gallium rhodium molybdenum oxide (GaRhMoO6) (P42nm, #102)
functional: HSE06
calculated E_g: 1.51 eV

ZnSiN2 (R3m)
functional: HSE06
calculated E_g: 1.98 eV

alpha-MnTe
functional: HSE06
calculated E_g: 1.35 eV
experiment: band gap = 1.3 eV (roughly, an indirect gap, at liquid-helium temperature, on a bulk sample)

paraelectric BaAl2O4, -1.2% strain applied along the [0001] axis
functional: WC
calculated E_g: 3.92 eV
experiment: BaAl2O4 (P63): optical gap = 6.5 eV (roughly, at 10 K, by ultraviolet excitation spectroscopy, on a powder)

Sr2SiF8 (C2/m, #12)
functional: HSE06
calculated E_g: 8.94 eV

intermetallic MnRh4Ga3 (Pmmm, #47)
functional: r2SCAN
calculated E_g: 0.00 eV

La6Al2ON (Fm-3m, #225)
functional: r²SCAN+rVV10
calculated E_g: 0.00 eV

ZnSO4 (I-4)
functional: HSE06
calculated E_g: 6.69 eV

SnSi9 (Imm2), on the lattice of GeSi9
functional: r2SCAN
calculated E_g: 0.30 eV

Ga2Bi2SeS (Cm, #8), superlattice with 1/1 periodicity
functional: HSE06+D3
calculated E_g: 0.80 eV

B2 RuAl (Pm-3m), +4.5% shear strain between [001] and [110]
functional: LDA
calculated E_g: 0.00 eV
experiment: unstrained RuAl (Pm-3m): band gap = 0 eV (metallic, no gap)

lanthanum erbium oxide (LaErO3) (Pnma, #62)
functional: HSE06
remark: 4f levels left out
calculated E_g: 6.41 eV

lead indium bromide (PbIn2Br6) (R3, #146)
functional: HSE06
calculated E_g: 2.71 eV

potassium silver chloride (K3AgCl4) (Cmmm, #65), lattice parameters set to K3NaCl4 values
functional: DD-PBE0
calculated E_g: 6.55 eV

Rb2Zr(AsO4)2 (P-3, #147)
functional: HSE06
calculated E_g: 6.13 eV

Tl2MoI2Cl4 (C2/m, #12)
functional: r²SCAN+U+rVV10
calculated E_g: 0.55 eV

CsRbPdI4 (Pmmm)
functional: HSE06
calculated E_g: 1.83 eV

Tl3WI2Br6 (P-1, #2)
functional: HSE06
calculated E_g: 0.39 eV

tungsten molybdenum boride (WMo3B4) (Imm2, #44)
functional: r2SCAN
calculated E_g: 0.00 eV

MgHgZn2Se4 (P3m1)
functional: LDA
calculated E_g: 0.31 eV

intermetallic Ba2Au3Sn5 (C2/c, #15)
functional: r2SCAN
calculated E_g: 0.00 eV

barium yttrium oxide (Ba3Y4O9) (R3, #146)
functional: HISS+SOC
calculated E_g: 5.48 eV
experiment: band gap = 5.59 eV (powder, diffuse reflectance)

barium nickel zirconium oxide (Ba24NiZr5O36) (P-3, #147)
functional: HSE06
calculated E_g: 2.95 eV

yttrium tungsten boride (YWB4) (Pbam, #55)
functional: r²SCAN+rVV10
calculated E_g: 0.27 eV

ScCr(BO3)2 (R-3)
functional: r2SCAN
calculated E_g: 2.73 eV

potassium lithium neptunium chloride (KLiNpCl5) (C2/c, #15)
functional: HSE06
calculated E_g: 3.65 eV

HgCN2 (P21/c, #14)
functional: HSE06
calculated E_g: 3.22 eV

magnesium zinc sulfide (MgZnS2) (P-4m2, #115)
functional: G0W0 with spin-orbit coupling
calculated E_g: 4.46 eV

intermetallic NbCuAg (P63/mmc, #194)
functional: r2SCAN
calculated E_g: 0.00 eV

strontium hafnium technetium oxide (Sr2HfTcO6) (Fm-3m, #225)
functional: HSE06
calculated E_g: 2.22 eV

gray Se
functional: r²SCAN+D3(BJ)
remark: doubtful: two programs disagree under rev-vdW-DF2
calculated E_g: 1.10 eV
experiment: band gap = 1.8 eV (298 K)

Y6MnSi2S14 (P3, #143)
functional: HSE06
calculated E_g: 2.49 eV